CuNbO3 (C2/m) by HSE => calculated min. direct gap 2.43 eV, mass per unit volume 4.83 g/cc, E_hull (compound itself excluded from the hull) 12 meV atom⁻¹; vs measured: smallest direct gap 2.09 eV (powder, diffuse reflectance)
Au2Zn2Ga (Pmmn) by r²SCAN => Bader volume averaged over Au sites 22.6 Å3, Bader volume averaged over Zn sites 13.9 Å3, Bader volume averaged over Ga sites 14.6 Å3
LaCu4In (F-43m), (001) in-plane biaxial strain of +2% by vdW-DF3-opt1 => lowest Γ-point phonon frequency excluding acoustic modes (imaginary reported as negative) 96.29 cm⁻¹
ZnGa2SnP4 (I-4) by r2SCANh (remark: without LO-TO splitting) => top zone-centre optical mode 385 cm⁻¹
Ba2Zn5Ga3 (P-4m2) by r²SCAN => stiffness matrix element C11 95.6 GPa, stiffness matrix element C12 17.7 GPa, stiffness matrix element C13 41.9 GPa, stiffness matrix element C33 66.9 GPa, stiffness matrix element C44 33.8 GPa, stiffness matrix element C66 17.0 GPa
Sc3InC (R-3m), Ge substituting for In (Ge_In), 1 of 7 replaced by r²SCAN => unit-cell edge length a 6.402 Å, lattice parameter c 7.842 Å, mean dopant–neighbour distance over the 12 closest atoms 3.182 Å, ΔV/V (per-atom volumes) -1.027 %
Sr3Pd2Ag9 (Immm) by r²SCAN => lightness in the CIE L*a*b* color space 78, redness (a*) 5, b* value 6, C* (CIELAB color) 8
Na3LaY2Te6 (C2/m) by r2SCAN+rVV10 => average Bader charge of Na 0.86 e, average Bader charge of La 1.75 e, average Bader charge of Y 1.88 e, average Bader charge of Te -1.35 e
Ta4FeGe3 (I4/mcm) by r²SCAN => magnitude of the spin contribution to the iron magnetic moment in the presence of SOC 2.84 Bohr magnetons, total m_s (with SOC) 2.83 μB per formula unit
glassy ZrSiO4, Bi substituting for Zr (Bi_Zr), site average by HSE (remark: this method failed its lab check; a learned potential made the glass) => effective Hubbard U in charge state 0 -0.24 eV, effective Hubbard U in charge state -1 3.72 eV
Cs2HoYSe4 (P2/m) by HSE (remark: 4f levels left out) => calculated min. direct gap 2.59 eV
Ba2TaNb4O9 (P4/mmm) by r²SCAN => formation energy per atom -2.84 eV/atom
Cd5HgS4Te2 (P1) by HSE => formation energy per atom -0.62 eV/atom
β-Zn2P2O7 (C2/m), interstitial O by HSE (remark: further charges may be stable) => ε(0/2-) − E_v 2.35 eV, E_c − ε(0/2-) 3.58 eV
NiV2Cl6 (C2/m) by r2SCAN+U => B_0 17 GPa
Y4Fe3B6 (C2/m), (001) surface, ending in 2 Y over Fe and, on the other side, ending in Fe over 2 Y by r²SCAN => surface energy averaged over both terminations 1.15 J/m², mean surface stress (f_xx + f_yy)/2 (tension positive) 0.7 N/m
SrO3 (Aea2) by r²SCAN => magnetization M 0.00 Bohr magnetons per atom
Ni2SbTe (P-6m2) by r²SCAN => D(E_F) with spin-orbit interaction 0.59 per eV per atom
Co2PtNi (Amm2) by SOGGA => maximum spin magnetic moment on a single atom 1.799 Bohr magnetons
Sr2TmBiO6 (P2_1/c) by r2SCANh => ion-clamped dielectric constant 3.95, min. optical phonon freq. (Γ point) 81 cm⁻¹, ω_max(Γ) with LO–TO splitting 700 cm⁻¹
LiCrS2 (P-3m1), at 300 K by r²SCAN => median group velocity of heat-carrying phonons along the direction of lowest thermal conductivity 1.7 km/s, median relaxation time of heat-carrying phonons along the lowest-κ direction 5.3 ps
single-layer WSe2 in contact with Sc (0001) by r2SCAN+rVV10 with HSE06 band edges (remark: the sheet didn't stay whole; this method failed a lab check: a barrier's change between two contacts, against spectra) => n-type SBH 0.540 eV, p-type SBH 1.21 eV
Ba3Si2As4 (C2/c) by the RPA on the bulk modulus (on r2SCAN's orbitals) => bulk modulus K calculated within the RPA 43.6 GPa
Pd2Al (Pnma) by r2SCAN+rVV10 => formation energy per atom -0.82 eV/atom
Sr5V3O12(O2) (P6_3/m) by r²SCAN => K 72.1 GPa
YMg11Pt (C2/m) by r²SCAN => shear modulus G 30.4 GPa, modulus of elasticity 75.5 GPa, negative ratio of transverse to axial strain 0.24, mass per unit volume 3.21 g/cc, K 49.2 GPa, universal elastic anisotropy index 0.44
Sr4BiSbO (I4mm), electrons as charge carriers by r2SCAN + spin-orbit coupling => maximum power factor per unit relaxation time (PF/τ) for Seebeck magnitudes ≥ 100 μV/K at 300 K 2.5 ×10¹⁰ W/(m K² s), maximum power factor per unit relaxation time (PF/τ) for Seebeck magnitudes ≥ 100 μV/K at 600 K 7.8 ×10¹⁰ W/(m K² s), maximum power factor per unit relaxation time (PF/τ) for Seebeck magnitudes ≥ 100 μV/K at 900 K 21 ×10¹⁰ W/(m K² s)
Sc2Zn6Si3 (P-62m) by r²SCAN => g(E_F) 0.21 per eV per atom
ScAgSn (P6_3mc) by r²SCAN => Drude plasma frequency 1.83 eV, √⟨v_F²⟩ 4.09 ×10⁵ m/s, ρ_0λ product 66.4 ×10⁻¹⁶ Ω m², smallest intraband plasma frequency 1.31 eV, max. plasma freq. 2.04 eV, ρ_0λ along the best axis 54.9 ×10⁻¹⁶ Ω m²
trigonal La2O3 (0001) with a Si (111) overlayer by r2SCAN+rVV10 with HSE06 band edges => valence-band edge of Si above that of La2O3 3.61 eV, conduction-band edge of Si above that of La2O3 -0.55 eV; vs measured: the interface of Si with La2O3: valence band offset 3 eV (in size, film, XPS), conduction band offset 2.3 eV (La2O3's edge is the higher, film, XPS)
HoIr (Pm-3m) by r²SCAN => average volume per atom 19.4 Å³/atom; vs measured: volume 19.36 Å³/atom (diffraction)
PdAu2Ga8 (C2/m) by r²SCAN => Ga 4p electron count per atom (filled states) 2.0, gallium 4p band centre (filled states only, Fermi level at zero) -4.12 eV